With HSE06, we obtain for 15R-SiC [R3m] (+1.6% (11-20) biaxial strain) a volume of 10.6 Å³/atom. As measured, unstrained SiC (P3m1) has a volume of 10.34 Å³/atom (diffraction). Calculations on Mg3SeS2 [Immm] with r²SCAN yield a formation energy of -1.59 eV/atom. Calculations on phosphorus dissolved at low concentration in GaTa3C2 [P6_3/mmc] with r²SCAN (remark: it replaces Ga) yield a heat of solution at saturation of 1.68 eV and a change of volume of -3.2 Å³ per solute atom. Calculations on CeNbN3 [P21/m] with r²SCAN yield an electron density of states mass of 11 m_e, an effective density of conduction states at 300 K of 8.6e+20 per cm³, a distance to the next conduction band of 0.00 eV, a hole mass of 1.2 m_e, a hole density of states mass of 2.3 m_e and an effective density of valence states at 300 K of 8.9e+19 per cm³. Calculations on Zn8AgPt4 [Pmm2] with r²SCAN yield a formation energy of -0.38 eV/atom. Calculations on Nb3Pt4Ga2 [C2/m] with r²SCAN yield a states at Fermi level with spin-orbit coupling of 0.33 per eV per atom. Calculations on substitutional Li on the Ge site (Li(Ge)) in ordered GeTe0.25Se0.75 [Pmn2_1] with a hydrogen-like model (on r²SCAN+rVV10's band mass) (remark: a hydrogen-like estimate) yield a defect's acceptor level, above the valence-band top of 0.00 eV and a defect's deepest level, from the nearer band edge of 0.00 eV. Calculations on Ca3Ni2 [R-3] with r²SCAN yield a states at the Fermi level per eV per atom of its element (Ca 3d) of 0.28 and a states at the Fermi level per eV per atom of its element (Ni 3d) of 0.35.